Crystal & Space group & Case & Theory & Remark & Result & experiment \\
\hline
AgAu$_3$ & P$\bar{3}$m1, no. 164 & - & DFT (r2SCAN) & - & N(E) within ~0.2 eV of E$_F$ 0.267 states/eV per atom; Fermi velocity averaged over the Fermi surface 13.43 10⁵ m/s & - \\
Heusler TiCu$_2$Al & - & under an applied pressure of 16 GPa & DFT (PBEsol) & - & N(E) within ~0.2 eV of E$_F$ 0.398 states/eV per atom; Fermi velocity averaged over the Fermi surface 5.142 10⁵ m/s; isotropic shear modulus μ (Hill approximation) 83.08 GPa; Young's modulus E in the Hill approximation 220.8 GPa; elastic tensor component C$_{11}$ 263.5 GPa; elastic tensor component C$_{12}$ 190.6 GPa & - \\
Li & Im-3m & - & DFT (PBEsol) & - & N(E) within ~0.2 eV of E$_F$ 0.480 states/eV per atom; Fermi velocity averaged over the Fermi surface 8.370 10⁵ m/s; Drude plasma energy ħω_p averaged over directions 6.721 eV; direction-averaged resistivity scaling figure of merit (ρ$_{0λ}$) 9.411 10⁻¹⁶ Ω m² & plasma energy 6.4 eV (by fitting optical data) \\
A15 trivanadium silicide & - & under an applied pressure of 9 GPa & DFT (PBE) & - & N(E) within ~0.2 eV of E$_F$ 1.486 states/eV per atom & - \\
dhcp gold & - & - & DFT (r2SCAN) & - & N(E) within ~0.2 eV of E$_F$ 0.269 states/eV per atom; Fermi velocity averaged over the Fermi surface 14.18 10⁵ m/s & - \\
(10$\bar{1}$0) magnesium plumbide surface & P$\bar{3}$m1, no. 164 & 8.8 Å thick layer & DFT (r2SCAN) & - & N(E) within ~0.2 eV of E$_F$ 0.414 states/eV per atom & - \\
MnFePd$_2$ & I$\bar{4}$m2, no. 119 & - & DFT (PBEsol) & not the ground state & N(E) within ~0.2 eV of E$_F$ 0.738 states/eV per atom; Fermi velocity averaged over the Fermi surface 3.255 10⁵ m/s; DOS spin polarization near E$_F$ -57.92 %; largest local spin magnetic moment μ$_{spin}$ 3.666 μB & - \\
NaCl-type scandium arsenide & - & under an applied pressure of 5 GPa & DFT (PBE) & - & N(E) within ~0.2 eV of E$_F$ 0.135 states/eV per atom & - \\